Compound  Space group  System  Theory  Remark  Result  experiment
Cd7MgTe16  No. 2  -  derived from AMSET without the carriers' screening of phonons (r2SCAN's bands fitted to HSE06's, with spin-orbit coupling), and from the phonons' Boltzmann equation (r2SCAN+rVV10)  -  peak figure of merit with electrons at 900 K for the lattice scaled from 300 K 1.88  -
OsNiTa  No. 194  -  DFT (r2SCAN)  -  bulk modulus 301 GPa  -
CoMo4Ta5  No. 123  -  DFT (r2SCAN)  -  magnetic moment 0.12 μB per atom  -
K2Np3VO12  C2/m  -  DFT (r2SCAN)  -  formation energy -2.80 eV per atom  -
In3TlY4  No. 123  -  DFT (r2SCAN)  -  calculated band gap 0.00 eV  -
Fe5Mn3Ca2Sr6O24  No. 3  -  r2SCAN+U  -  electrons per atom (filled shells, Mn 3d) 4.8; band centre from the Fermi level (filled shells, Mn 3d) -4.14 eV; electrons per atom (filled shells, Fe 3d) 5.6; band centre from the Fermi level (filled shells, Fe 3d) -5.93 eV; electrons per atom (filled shells, O 2p) 5.1; band centre from the Fermi level (filled shells, O 2p) -2.54 eV  -
Sc2SiBSe  No. 187  (11-24) face  DFT (r2SCAN)  -  work function 3.82 eV  -
VFrCl3  No. 194  -  r2SCAN+U+rVV10  -  mean Bader basin volume (Fr) 40.1 Å³; mean Bader basin volume (V) 11.0 Å³; mean Bader basin volume (Cl) 29.2 Å³  -
BiNbTi2  No. 123  -  DFT (r2SCAN)  -  bulk modulus 126 GPa  -
CrGeOS  No. 38  -  r2SCAN+rVV10  -  field gradient Vzz (Cr) -2.99 ×10²¹ V/m²; field gradient's asymmetry (Cr) 0.01; quadrupole coupling size (Cr) 10.8 MHz; highest NQR line (Cr) 5.42 MHz; field gradient Vzz (Ge) -14.5 ×10²¹ V/m²; field gradient's asymmetry (Ge) 0.24  -
AlAuMoTi  No. 47  -  DFT (r2SCAN)  metallic, and in good metals electrons carry most of the heat  electronic thermal conductivity by Wiedemann Franz at 300 K 28 W/(m K); bulk over shear modulus 2.42; longitudinal sound speed 5.32 km/s; transverse sound speed 2.75 km/s; mean sound speed 3.07 km/s; Debye temperature 367 K; minimum lattice thermal conductivity 0.96 W/(m K)  -
BN  P63/mmc  -  DFT (r2SCAN)  -  volume 9.3 Å³ per atom  volume 9.04 Å³/atom (diffraction)
SnCu  No. 11  -  PET-OMat-S (machine-learned potential)  -  lowest optical phonon at the zone centre (negative if imaginary) 76.07 cm⁻¹  -
HfCu3Se4  No. 215  -  DFT (r2SCAN)  -  unscreened plasma energy of free electrons 2.25 eV; lowest plasmon 8.35 eV; sunlight absorbed by an opaque piece 77 %; daylight through a 10 nm film 89 %; mean interband ε2 from 800 to 2500 nm 3.3  -
ZrLiP  No. 139  -  DFT (r2SCAN)  -  reflectance (450 nm) 39 %; reflectance (550 nm) 46 %; reflectance (633 nm) 47 %; reflectance (650 nm) 49 %  -
Pt5Mg3F24  No. 148  -  DFT (r2SCAN)  -  calculated band gap 1.38 eV  -
C24H20BRb  I-42m  -  r2SCAN+rVV10  -  gap slope with pressure -129 meV/GPa; calculated gap slope with log volume 1.25 eV; calculated least direct gap slope with log volume 0.79 eV; hydrostatic bulk modulus 9.7 GPa  -
RhMoZrHf  No. 99  -  hybrid DFT (HSE06)  -  calculated band gap 0.00 eV  -
Sr4In3  R-3  -  DFT (r2SCAN)  -  shear modulus 16.4 GPa; Young's modulus 41.0 GPa; Poisson ratio 0.25; density 4.68 g/cm³; hydrostatic bulk modulus 27.5 GPa; universal anisotropy index 0.61  -
AuCoLa2  No. 38  -  DFT (r2SCAN)  -  bulk modulus 61 GPa  -
Bi2Pd8La  No. 71  -  DFT (r2SCAN)  -  width of hyperbolic range 0.00 eV; mean interband ε2 from 800 to 2500 nm 48  -
Cu2CrS4  P-42m  +1% biaxial strain in the (001) plane  hybrid DFT (HSE06)  -  calculated band gap 1.14 eV  -
film of LaRu2 (100) (Fd-3m) on SrTe (100) (Fm-3m)  -  -  r2SCAN+rVV10  -  shortest distance across 2.68 Å; interface dipole 0.83 eV  -
Bi6In12Mg  No. 166  -  r2SCAN+rVV10  -  wavelength (dip in reflectance) 390 nm; reflectance (dip in reflectance) 73 %  -
Zn5BeS4Te2  No. 146  -  hybrid DFT (HSE06)  -  calculated band gap 2.21 eV  -
Mn2Fe3Al4  P-3m1  -  DFT (r2SCAN)  -  magnetic moment 1.49 μB per atom  -
Mg2BaO3  No. 71  -  DFT (r2SCAN)  -  bulk modulus 119 GPa  -
film of Na3AgO2 (110) (Ibam) on BaSnO3 (100) (Pm-3m)  -  -  r2SCAN+rVV10  -  work of separation 2.16 J/m²; shortest distance across 1.98 Å; interface dipole -2.07 eV  -
Al3P2As  C222  at 3 GPa  DFT (PBEsol)  -  lowest optical phonon at the zone centre (negative if imaginary) 94.96 cm⁻¹; mean lattice thermal conductivity at 300 K 35.79 W/(m K); mean lattice thermal conductivity at 300 K with a single isotope of each element 35.79 W/(m K)  -
Zn7MgO8  No. 8  +0.8% biaxial strain parallel to (100)  PET-OMAD-S+D3(BJ) (machine-learned potential)  -  energy relative to the unstrained cell 0.717 meV/atom; mean in-plane stress, positive in tension 1.256 GPa  -
Ru2TaHf  No. 225  -  DFT (r2SCAN)  -  electrons per atom (filled shells, Hf 5d) 2.9; band centre from the Fermi level (filled shells, Hf 5d) -3.71 eV; electrons per atom (filled shells, Ta 5d) 3.7; band centre from the Fermi level (filled shells, Ta 5d) -3.67 eV; electrons per atom (filled shells, Ru 4d) 7.3; band centre from the Fermi level (filled shells, Ru 4d) -3.58 eV  -
Mg4CaSrO6  No. 12  -  mBEEF  -  hole mass (harmonic mean over directions) 0.976 m_e  -